DFT results

LaBi2O4I (space group P4/mmm) / r2SCAN+D4 / net magnetization 0.00 μ_B/atom
RbB2F7 (space group C2/c) / r2SCAN, of the electrons alone, at long wavelengths / optical anisotropy Δn 0.014 / refractive index 1.313
copper magnesium nickel oxide (Cu2Mg3Ni2O8) (space group P-1) / r2SCAN meta-GGA / E_form -1.74 eV atom⁻¹
w-BN (space group P63mc), at 16 GPa / DFT (PBE) / mean atomic volume 5.7 Å³/atom [measured: BN (F-43m) at ambient pressure: volume 5.91 Å³/atom (diffraction)]